Calculated properties

At the DFT-LDA level, hexagonal AlAuTa in P-62m (remark: doubtful: it includes the strain energy of another functional's geometry) shows a ΔH_f of -0.1 eV atom⁻¹. At the r2SCAN meta-GGA level, monoclinic Na2Te2O5 in C2/c shows a B_0 of 34 GPa. At the r²SCAN+rVV10 level, monoclinic HfBa2Te4 in P2_1/m shows a minimum Hf–Te interatomic distance of 2.70 angstrom and a minimum Ba–Te interatomic distance of 3.47 angstrom. According to r²SCAN+rVV10, triclinic AgC3N2H6S in P-1 has an elastic stiffness C45 of 1.6 GPa, an elastic stiffness C46 of -0.5 GPa and an elastic stiffness C56 of 2.4 GPa. According to r²SCAN+U, β-Cr2CaO4 has a Curie-Weiss temperature θ_CW of -56 K. When Cr2CaO4 (Pmmn) is measured, the Curie-Weiss temperature is -564 K (from a Curie–Weiss fit, on a single crystal). According to r2SCAN meta-GGA, orthorhombic GaCo2Sr2C in Immm has an average Bader volume of Sr of 19.9 Å³, an average Bader volume of Co of 19.3 Å³, an average Bader volume of Ga of 25.1 Å³ and an average Bader volume of C of 16.1 Å³. According to r²SCAN+D3(BJ), tetragonal Ga2SrTe4 in I422 has a ΔH_f of -0.9 eV atom⁻¹. At the r2SCAN meta-GGA level, orthorhombic PaRb3O4 in Cmmm shows an energy above hull (E_hull) of 36 meV atom⁻¹, a cohesive energy of 5.09 eV atom⁻¹, a mass density of 5.62 g/cc and a ΔE_f with SOC of -2.599 eV atom⁻¹. According to r2SCAN meta-GGA, tetragonal Au5PtLi2 in I4/mmm has a Pt 5d projected DOS at the Fermi level (states/eV per Pt atom) of 0.27 and an Au 5d projected DOS at the Fermi level (states/eV per Au atom) of 0.054. According to r2SCAN meta-GGA, ThCr2Si2-type Co2TlSe2 has a maximum spin moment within an atomic sphere of 2.01 μ_B. In experiments on it, the ordered moment is 0.46 μB (for Co, incommensurate helical structure, moments in ab-plane, neutron diffraction). At the r2SCAN meta-GGA level, orthorhombic RhTiP in Pnma shows a mean Bader effective charge Q_B of Ti of 1.49 e, a mean Bader effective charge Q_B of Rh of -0.58 e and a mean Bader effective charge Q_B of P of -0.91 e. At the r2SCAN meta-GGA level, tetragonal Ir2RhNb3 in P4/mmm shows a ΔH_f of -0.5 eV atom⁻¹. According to r²SCAN+rVV10, orthorhombic HgMg3Se4 in Pmn2_1 (at 300 K) has a median heat-carrier MFP of 49 nm, a v_median of heat-carrying phonons of 1.6 km/s and a κ-weighted median phonon relaxation time of 32 ps. At the r2SCAN meta-GGA level, a (111) slab of antiperovskite InSc3N in Pm-3m shows an E_surf of 1.8 J m-2. At the r²SCAN with HSE06 band edges level, Si on Zn's site in ZnSiAsP in I212121 shows a N_unpaired (q = +2) of 0.00, a N_unpaired (q = +1) of 1 and a N_unpaired (q = 0) of 0.00. According to r²SCAN shifted to the HSE06 gap, orthorhombic K3Ga2P3O12 in Pna2_1 has a direct-transition absorption onset at α = 1 × 10⁴ cm⁻¹ of 7.15 eV, a calculated excess of the optical onset over the energy gap of 1.37 eV, a direct-transition absorption onset at α = 10 × 10⁴ cm⁻¹ of 7.91 eV, an absorption coefficient at 589 nm from direct transitions of 0.00 per μm and an ideal solar cell efficiency η (thickness L = 0.5 μm, direct absorption) of 0.0 %. According to r²SCAN+rVV10, triclinic C12H20N4O12P4 in P-1 has a ΔH_f of -0.8 eV atom⁻¹. According to r²SCAN-L, a (010) slab of monoclinic AgOF in C2/m (9.6 Å film) (remark: doubtful: it includes the strain energy of another functional's geometry) has an E_surf of 0.1 J m-2. According to r2SCAN meta-GGA, amorphous Mo-Ti-P-Nb (16 at.% Ti, 14 at.% P and 12 at.% Nb, balance Mo) (remark: a learned potential made the glass; not converged) has an absolute thermoelectric power at 300 K of 0.6 μV/K. According to r²SCAN+D3(BJ), Ta2Se in P4/nmm (+1% biaxial strain in the (001) plane) has a lowest optical phonon frequency at Γ (imaginary shown as negative) of 45.75 cm^-1. At the r²SCAN+rVV10 level, monoclinic Mo2La5O12 in C2/m shows a mass density of 6.22 g/cc, an energy above the convex hull of competing phases of -4 meV atom⁻¹ and a cohesive energy of 6.85 eV atom⁻¹. At the r2SCAN meta-GGA level, triclinic K3GeBS5 in P-1 shows a ΔH_f of -1.0 eV atom⁻¹. According to r2SCAN meta-GGA, SrMg9Cu3 in C2/m has a hyperbolic window width of 0.00 eV and a mean imaginary dielectric constant ε₂ due to interband transitions at wavelengths of 800 to 2500 nm of 53. According to r2SCAN meta-GGA, tetragonal InZr2Mg in I4/mmm has a calculated band-gap energy of 0.0 eV.